wurtzite SiGe (P63mc) by GW (G0W0@PBEsol) => computed smallest direct gap 0.914 eV
rock-salt CaO (Fm-3m) by HSE06@PBE => computed smallest direct gap 6.019 eV; vs observed: smallest direct gap = 6.88 eV (NaCl type, single crystal, 2 K, direct gap at X point)
2H-LiNbS2, P = 6 GPa by TASK => computed smallest direct gap 1.856 eV
rock-salt KBr (Fm-3m) by GW (G0W0@PBE) => computed smallest direct gap 7.111 eV; vs observed: band gap = 7.4 eV (rock salt, mostly low-temperature values)
cubic ZrPtGe (F-43m, No. 216) by GW (G0W0@PBEsol) => computed smallest direct gap 2.411 eV
trigonal TiSi2C3 (P3m1, No. 156), +1.5% (0001) biaxial strain, out-of-plane dimension fixed by HSE06 hybrid DFT => computed smallest direct gap 2.169 eV
cubic SrTiO3 (Pm-3m), +1% biaxial strain in the (001) plane by HSE06 hybrid DFT => computed smallest direct gap 3.503 eV; vs observed: unstrained SrTiO3 (cubic perovskite, Pm-3m): smallest direct gap = 3.75 eV (Γ-Γ)
hexagonal LiInO2 (P63/mmc, No. 194) by TPSS => computed smallest direct gap 2.128 eV
ceria (CeO2), +1.5% equibiaxial strain in (001) by DFT (PBEsol) => computed smallest direct gap 1.954 eV; vs observed: unstrained CeO2 (fluorite, Fm-3m): smallest direct gap = 3.37 eV (powder, diffuse reflectance)
Li8PbO6 (R-3) by HSE06@PBE => computed smallest direct gap 4.209 eV
zinc-blende GaP (F-43m), -1.2% biaxial strain in the (001) plane by PBE0@PBE => computed smallest direct gap 3.563 eV; vs observed: unstrained GaP (F-43m): smallest direct gap = 2.88 eV (0 K, optical absorption)
tetragonal HfO2(100) surface, 8.9 Å thick film by HSE06@PBE => computed smallest direct gap 4.953 eV; vs observed: bulk HfO2 (phase not stated): smallest direct gap = 5.9 eV